DFT results

* FeGeO6H6 in P1: vdW-DF3-opt2 volume 7.5 Å³ per atom
* orthorhombic cesium lead chloride in Pnma: r2SCAN+rVV10 volume 34.6 Å³ per atom [experiment: CsPbCl3 (Pm-3m): volume 35.22 Å³/atom (diffraction)]
* Sn2GaBa2 in Cmc21: GGA-PBEsol volume 35.4 Å³ per atom
* Na2PbC2O6 in R-3: r²SCAN volume 13.0 Å³ per atom
* Mg12ZnIn3 in P4/mmm: r²SCAN volume 21.6 Å³ per atom
* Al8Cr4Yb in I4/mmm: r²SCAN volume 16.3 Å³ per atom
* MnNa2I6 in Fm-3m: GGA-PBEsol volume 35.3 Å³ per atom
* Ni4PdTi in F-43m, +1.2% uniaxial strain along [001]: PET-OMat-S (machine-learned potential) volume 12.3 Å³ per atom
* Nb2K3AsSe11 in Cc: r2SCAN+rVV10 volume 27.6 Å³ per atom [experiment: volume 27.76 Å³/atom (diffraction)]
* C12H4F4Cl2O2 in P-1, at 4 GPa: rVV10 volume 10.3 Å³ per atom
* ZnNi15Ge4 in P4/mmm: r²SCAN volume 11.0 Å³ per atom
* Ca5Ba4 in I4/mmm: r²SCAN volume 52.3 Å³ per atom
* Tl3AsTe3 in R3m: GGA-PBEsol volume 32.0 Å³ per atom
* KNi(SeO4)2 in P-1: r2SCAN+U volume 14.2 Å³ per atom
* Ti2IrSi5 in C222: TM volume 13.4 Å³ per atom
* ZnAg3Ba in P63/mmc: r²SCAN volume 23.7 Å³ per atom
* Ti3SrBa2O9 in Amm2, -3% biaxial strain in the (010) plane: rigid-ion Morse (force field) (remark: doubtful) volume 12.1 Å³ per atom
* Ga2Al2P3As in Fmm2: DFT-LDA volume 20.4 Å³ per atom
* Pt6PdSr3B2 in R-3m: r²SCAN volume 17.5 Å³ per atom
* ZrScYO5 in P-1: r²SCAN volume 12.7 Å³ per atom
* Sn7Mn2Sr3 in Cmmm: r²SCAN volume 27.9 Å³ per atom
* CaCrP2O8 in C2/m: r2SCAN+U volume 11.7 Å³ per atom
* Zn2HgMgSe4 in P-4m2: WC volume 24.8 Å³ per atom
* TcCd7Ag16Si8O32 in P1: HSEsol volume 13.1 Å³ per atom